Computed values

Calculations on orthorhombic Ta<sub>5</sub>VPd<sub>4</sub> (Cmmm, No. 65) with r2SCAN+SOC yield a volume of 16.2 Å³ per atom. With r2SCAN+rVV10, we obtain for triclinic Tl<sub>3</sub>(SeH)<sub>4</sub> (P-1, No. 2) a volume of 22.9 Å³ per atom. Calculations on USr₂RbSe₅ (Immm, orthorhombic) with r2SCAN+rVV10 yield a volume of 33.4 Å³ per atom. With GGA-PBEsol, we obtain for orthorhombic CaIrGaSn (Cmc2<sub>1</sub>, No. 36) (at 2 GPa) a volume of 19.7 Å³ per atom. With PET-OMAD-S+D3(BJ) (machine-learned potential), we obtain for Li2Nb2Se3S (P3m1) (-1.5% uniaxial strain along [11-20]) a volume of 16.0 Å³ per atom. With r²SCAN, we obtain for orthorhombic K<sub>2</sub>BO<sub>2</sub>(OH) (Pnma, No. 62) a volume of 14.2 Å³ per atom. Calculations on orthorhombic Lu<sub>2</sub>Co<sub>3</sub>Ga<sub>9</sub> (Cmcm, No. 63) with r²SCAN yield a volume of 15.0 Å³ per atom. With HSE, we obtain for monoclinic CaPdSi (P2<sub>1</sub>/c, No. 14) a volume of 19.6 Å³ per atom. Calculations on NaScCr2O8·2H2O (C2/c) with r²SCAN yield a volume of 11.1 Å³ per atom. Calculations on α-cristobalite silica with CHGNet 0.3.0 (machine-learned potential) yield a volume of 15.5 Å³ per atom. Experimentally, it has a volume of 14.27 Å³/atom (diffraction). Calculations on rhombohedral KInCl<sub>3</sub> (R3, No. 146) ((0001) plane strained biaxially by +1%) with PET-OMAD-S (machine-learned potential) yield a volume of 30.9 Å³ per atom. Calculations on cubic RuCoPtAl (F-43m, No. 216) with r²SCAN (remark: doubtful) yield a volume of 13.8 Å³ per atom. With GGA-PBEsol, we obtain for Ti2AgAl3 (P2/m) a volume of 15.8 Å³ per atom. With GGA-PBEsol, we obtain for Mg6Si2NF (Fm-3m) a volume of 15.5 Å³ per atom. With r2SCAN+rVV10, we obtain for orthorhombic KNa<sub>5</sub>Te<sub>3</sub> (Cmcm, No. 63) a volume of 32.6 Å³ per atom. With SevenNet-l3i5 (machine-learned potential), we obtain for In2GaAlP4 (R3m) a volume of 23.5 Å³ per atom.